Calculated properties

| Compound | Symmetry | Functional | Result | experiment |
|---|---|---|---|---|
| AuBr3ClFe | P1, #1 | r2SCAN+U+rVV10 | [110]-direction electron mass 9.1 m₀ | - |
| Cl6Cs3Tl | P21/c, #14 | r2SCAN+rVV10 | out-of-plane (⊥ ab) electron effective mass m* 1.5 m₀; electron effective mass along b 1.7 m₀; electron effective mass me* along the a direction 2.4 m₀ | - |
| HoNaSe2 | R-3m, #166 | r2SCAN+rVV10 | electron effective mass in the ab plane 0.43 m₀; me*[001] 0.66 m₀ | - |
| Si2C2H3Cl5 | P-1 | r2SCAN+rVV10 | electron effective mass me* at 21° to [1−11] 0.79 m₀; electron effective mass me* at 21° to [110] 1.3 m₀; electron effective mass me* at 19° to [011] 1.7 m₀ | - |
| BeSe2Zn | Pna21, #33 | DFT-r2SCAN | me*[001] 0.18 m₀; electron effective mass along b 0.22 m₀; electron effective mass me* along the a direction 0.26 m₀ | - |
| Cl6InK3 | P21/c, #14 | r2SCAN+rVV10 | electron effective mass at 2° from the c axis 0.68 m₀; electron effective mass along b 0.82 m₀; me* at 2° from the (100) plane normal 1.2 m₀ | - |
| AgO4Ru | P-1, #2 | DFT-r2SCAN | electron effective mass me* at 10° to [1−11] 1.8 m₀; electron effective mass me* at 12° to [11−1] 3.5 m₀; electron effective mass me* at 10° to [011] 9.8 m₀ | - |
| Al2Ca3F2O13Si3Ti | P-1, #2 | DFT-r2SCAN | electron effective mass along b 0.78 m₀; conduction-band effective mass along the bc-plane normal 7.9 m₀ | - |
| AlBHO9P2Rb | P21/c, #14 | DFT-r2SCAN | electron effective mass me* at 10° to [10−1] 0.57 m₀; electron effective mass along b 0.62 m₀; electron effective mass me* at 11° to [101] 0.63 m₀ | - |
| Cl6HfKLi | P-31c, #163 | r2SCAN+rVV10 | electron effective mass in the ab plane 18 m₀; me*[001] 15 m₀ | - |
| MgO6SnTe | P-31c, #163 | DFT-r2SCAN | electron effective mass in the ab plane 0.31 m₀; me*[001] 0.29 m₀ | - |
| Ba2Fe8Ni3O22Sb2 | C2/m, #12 | r2SCAN+U | electron effective mass along b 2.2 m₀; electron effective mass me* along the a direction 2.8 m₀; me*[001] 15 m₀ | - |
| Li6Pt2O7 | P-1 | DFT-r2SCAN | electron effective mass me* at 14° to [1−10] 2.7 m₀; electron effective mass at 13° from the c axis 6.1 m₀; electron effective mass me* at 26° to [11−1] 18 m₀ | - |
| C2H6Te2 | C2/c | r2SCAN+rVV10 | me* at 10° from the (100) plane normal 0.16 m₀; electron effective mass at 10° from the c axis 3.1 m₀; electron effective mass along b 13 m₀ | - |
| C19H14N2O3 | P-1, #2 | r2SCAN+rVV10 | me* at 28° from the (100) plane normal 7.9 m₀; electron effective mass me* at 12° to [1−10] 13 m₀; electron effective mass in a direction tilted 14 degrees from the perpendicular to the ab plane 18 m₀ | - |
| Ba3BPS7 | Pnma | r2SCAN+rVV10 | electron effective mass along b 0.51 m₀; me*[001] 1.4 m₀; electron effective mass me* along the a direction 2.0 m₀ | - |
| Pu2S4Sr | Cmcm, #63 | r2SCAN+rVV10 | electron effective mass me* along the a direction 0.60 m₀; electron effective mass along b 2.1 m₀; me*[001] 6.8 m₀ | - |
| cotunnite-type SrH2 | Pnma | DFT-r2SCAN | electron effective mass along b 0.50 m₀; electron effective mass me* along the a direction 0.63 m₀; me*[001] 0.93 m₀ | - |
| As2CoIrZr2 | Pm, #6 | DFT-r2SCAN | electron effective mass me* along the a direction 1.5 m₀; electron effective mass along b 2.6 m₀; out-of-plane (⊥ ab) electron effective mass m* 17 m₀ | - |
| As2K3LiO7 | C2221, #20 | DFT-r2SCAN | me*[001] 0.53 m₀; electron effective mass me* along the a direction 0.55 m₀; electron effective mass along b 0.57 m₀ | - |
| CuGd4LiO8 | Cmmm, #65 | DFT-r2SCAN | electron effective mass me* along the a direction 1.0 m₀; me*[001] 1.0 m₀ | - |
| F6Rb2ScTl | R-3, #148 | DFT-r2SCAN | electron effective mass in the ab plane 1.5 m₀; me*[001] 3.6 m₀ | - |
| K2Mn3Te4 | Ibam | r2SCAN+rVV10 | electron effective mass me* along the a direction 1.9 m₀; me*[001] 4.3 m₀; electron effective mass along b 5.0 m₀ | - |
| C15H16N2OS | P21, #4 | r2SCAN+rVV10 | electron effective mass along b 7.9 m₀; me* at 11° from the (100) plane normal 12 m₀; electron effective mass at 11° from the c axis 15 m₀ | - |
| Rh2O3(II)-type gallium sesquioxide | - | DFT-r2SCAN | me*[001] 0.24 m₀; electron effective mass along b 0.24 m₀; electron effective mass me* along the a direction 0.25 m₀ | Ga2O3 (beta, monoclinic, C2/m): electron mass = 0.28 m_e; Ga2O3 (β, C2/m): electron mass = 0.28 m_e |
| Ac2CeSe6Tl3 | C2/m, #12 | r2SCAN+rVV10 | effective mass mn* for electrons 3° away from the a axis 8.3 m₀; electron effective mass along b 10 m₀; electron effective mass in a direction tilted 3 degrees from the perpendicular to the ab plane 32 m₀ | - |
| IrO6SnSr2 | P21/c, #14 | DFT-r2SCAN | electron effective mass at 9° from the c axis 4.2 m₀; electron effective mass along b 16 m₀; me* at 9° from the (100) plane normal 20 m₀ | - |
| Cl4HfI2In2 | C2/m, #12 | r2SCAN+rVV10 | me* at 13° from the (100) plane normal 0.84 m₀; electron effective mass at 13° from the c axis 0.91 m₀; electron effective mass along b 0.93 m₀ | - |
| C2H10Cr2N2O7 | C2/c, #15 | r2SCAN+U+rVV10 | conduction-band effective mass along the bc-plane normal 10 m₀; electron effective mass along b 14 m₀; me*[001] 16 m₀ | - |
| BaO8P2Sn | P-3, #147 | DFT-r2SCAN | electron effective mass in the ab plane 0.65 m₀; me*[001] 0.70 m₀ | - |
| BaO8Se2Zn | R-3, #148 | DFT-r2SCAN | electron effective mass in the ab plane 0.48 m₀; me*[001] 0.61 m₀ | - |
| CrH7Li3 | Cm, #8 | DFT-r2SCAN | electron effective mass at 3° from the c axis 1.0 m₀; me* at 3° from the (100) plane normal 5.2 m₀; electron effective mass along b 12 m₀ | - |